Simulation summary

Zr4MnRh3 (space group No. 123) was studied in GGA-PBEsol, where its cell volume per atom equals 16.8 Å^3/atom. Pa3TeI7 (space group No. 156) was studied in r2SCAN+rVV10, where its cell volume per atom equals 39.3 Å^3/atom. Within r2SCAN+D3(BJ), C10H8BrN3O2 (space group No. 11) (under biaxial strain of -2% in the (001) plane) is found to have a cell volume per atom of 10.3 Å^3/atom. Experiment gives unstrained C10H8BrN3O2 (P21/m) a volume of 11.20 Å³/atom (250 K, diffraction). Within r²SCAN, RbBa5Fe5WO16 (space group No. 186) is found to have a cell volume per atom of 14.9 Å^3/atom. Within r2SCAN+SOC, Sn4PbGeSi2 (space group No. 8) is found to have a cell volume per atom of 29.9 Å^3/atom. Within r2SCAN+rVV10, Tl2CuVSe4 (space group Fddd) is found to have a cell volume per atom of 26.4 Å^3/atom. Sc4ZrAg3 (space group No. 123) was studied in r²SCAN, where its cell volume per atom equals 20.9 Å^3/atom. Ca3AlSb3 (space group No. 62) was studied in r2SCAN+rVV10, where its cell volume per atom equals 29.3 Å^3/atom. Within r2SCAN+D3(BJ)-ATM, Li2CdI4 (space group No. 111) is found to have a cell volume per atom of 36.0 Å^3/atom. Within r2SCAN+D4, HfTeSe4 (space group No. 36) is found to have a cell volume per atom of 28.1 Å^3/atom. Sr2Au2Bi3 (space group No. 12) was studied in r2SCAN+rVV10, where its cell volume per atom equals 28.6 Å^3/atom. CsSc4Se6 (space group Pmm2) was studied in r²SCAN, where its cell volume per atom equals 28.4 Å^3/atom. Rh2Pt6In (space group P42/mnm) was studied in r²SCAN, where its cell volume per atom equals 15.3 Å^3/atom. ilmenite-type CuVO3 (space group No. 148) was studied in HSE06, where its cell volume per atom equals 10.2 Å^3/atom. Within r²SCAN, Y5Ni3 (space group No. 63) is found to have a cell volume per atom of 23.6 Å^3/atom. CaMg4Ga2 (space group P42/mnm) was studied in r²SCAN, where its cell volume per atom equals 22.5 Å^3/atom. Within rev-vdW-DF2, HgMg4S5 (space group I-4m2) is found to have a cell volume per atom of 24.1 Å^3/atom. Within GGA-PBEsol, MgLa2ZrO6 (space group R-3) is found to have a cell volume per atom of 13.0 Å^3/atom. Ba2Pd8P (space group No. 38) was studied in r²SCAN, where its cell volume per atom equals 19.5 Å^3/atom. 1T-HfSe2 was studied in r2SCAN+D3(BJ), where its cell volume per atom equals 25.1 Å^3/atom. W2N (space group No. 194) was studied in LDA, where its cell volume per atom equals 11.7 Å^3/atom. La4Sb2N2S (space group C2/m) was studied in r2SCAN+rVV10, where its cell volume per atom equals 27.1 Å^3/atom. Within r²SCAN, Sr3N (space group No. 167) is found to have a cell volume per atom of 37.6 Å^3/atom. Within r²SCAN, Co3Ir2Si5 (space group P4/mmm) is found to have a cell volume per atom of 11.6 Å^3/atom. Within PET-OMat-S (machine-learned potential), Hf3SnO8 (space group No. 121) (under biaxial strain of +3.6% in the (001) plane) is found to have a cell volume per atom of 12.0 Å^3/atom. Within r²SCAN, Y4Pd15Sn (space group No. 123) is found to have a cell volume per atom of 16.9 Å^3/atom. Cs2Sb (space group Pnma) was studied in r²SCAN, where its cell volume per atom equals 49.6 Å^3/atom. When it is measured, the volume is 46.27 Å³/atom (diffraction). HfPt (space group No. 129) was studied in PET-OMAD-S (machine-learned potential), where its cell volume per atom equals 18.2 Å^3/atom. In experiments on HfPt (Pm-3m), the volume is 16.85 Å³/atom (diffraction). LiOH·H2O (space group C2/m) was studied in r2SCAN+rVV10, where its cell volume per atom equals 7.3 Å^3/atom. In experiments on LiOH·H2O (C2/m), the volume is 7.59 Å³/atom (diffraction). CuSiON (space group Cmce) was studied in HSE06, where its cell volume per atom equals 12.1 Å^3/atom. Within optB88-vdW, Sn3S2Se2Te2 (space group No. 156) is found to have a cell volume per atom of 28.3 Å^3/atom. Within r²SCAN, RbK2P (space group No. 221) is found to have a cell volume per atom of 40.7 Å^3/atom.